First-principles data

* AlInN₂ (P4̄m2): r²SCAN lowest optical phonon at the zone centre (negative if imaginary) 210.1 cm⁻¹, mean electronic relative permittivity 5.668, long-wavelength refractive index (mean over directions) 2.381
* Hf₅Ga₃ (P6₃/mcm): r²SCAN electrons per atom (filled shells, Hf 5d) 3.0, band centre from the Fermi level (filled shells, Hf 5d) -1.68 eV, electrons per atom (filled shells, Ga 4s) 1.1, band centre from the Fermi level (filled shells, Ga 4s) -6.61 eV, electrons per atom (filled shells, Ga 4p) 2.5, band centre from the Fermi level (filled shells, Ga 4p) -2.19 eV
* Ba7Sb3O2 (I4/mmm): r2SCAN+rVV10 net moment 0.00 μB/atom
* Y₃In₅ (Cmmm): r²SCAN resistivity times mean free path along worst axis 23.6 ×10⁻¹⁶ Ω m²
* PbNbS₂ (P6₃/mmc): r²SCAN elastic constant (C11) 155 GPa, elastic constant (C12) 52.3 GPa, elastic constant (C13) 20.8 GPa, elastic constant (C33) 182 GPa, elastic constant (C44) 6.9 GPa
* WO(SO₄)₂ (P2₁/c): r2SCAN+rVV10 field gradient Vzz (W) -9.96 ×10²¹ V/m², field gradient's asymmetry (W) 0.65
* La₂Fe₃Ni (R3̄m): HSE06 calculated band gap 0.00 eV
* SrLa₂YIr (P4/mmm): r²SCAN permittivity at 633 nm (ε1) 1.8, permittivity at 633 nm (ε2) 15
* YCu2 (Imma): r²SCAN lattice constant a 4.259 Å, lattice constant b 6.858 Å, lattice constant c 7.253 Å; vs experimental value: a = 4.308, b = 6.891, c = 7.303 Å (diffraction, on the paper's own axes)
* tetragonal GeO₂ (110)/hexagonal MoS₂ (0001) stack: r2SCAN+rVV10 work of separation 0.34 J/m², shortest distance across 2.92 Å, interface dipole -0.08 eV
* Zr₂Fe₃Ni (P6₃/mmc): r²SCAN field gradient Vzz (Zr) -0.79 ×10²¹ V/m², field gradient's asymmetry (Zr) 0.00, quadrupole coupling size (Zr) 3.36 MHz, highest NQR line (Zr) 1.01 MHz, field gradient Vzz (Fe) -3.38 ×10²¹ V/m², field gradient's asymmetry (Fe) 0.39
* Sn3Ge2Si3 (P3m1): r²SCAN lattice constant a 4.147 Å, lattice constant c 13.95 Å
* RbGeSbBr₆ (P312): r2SCAN+rVV10 band centre from the valence band top (filled shells, Sb 5s) -7.43 eV, electrons per atom (filled shells, Sb 5p) 2.1, electrons per atom (filled shells, Br 4p) 5.4, band centre from the valence band top (filled shells, Br 4p) -1.91 eV
* Ba₂Y₂O₅ (C2/m), point defect Ba_Y: r2SCAN with HSE06 band edges (remark: further charges may be stable) emission width at 300 K (electron capture at charge 0) 0.62 eV
* Sr2YRuO6 (P21/c), at 600 K: r²SCAN frequency below which heat is carried in 100 nm grains (50%) 66 cm-1, frequency below which heat is carried in 100 nm grains (90%) 226 cm-1
* triclinic copper tungstate: r2SCAN, Reuss's bound, as under hydrostatic pressure bulk modulus 87 GPa; vs experimental value: bulk modulus 139 GPa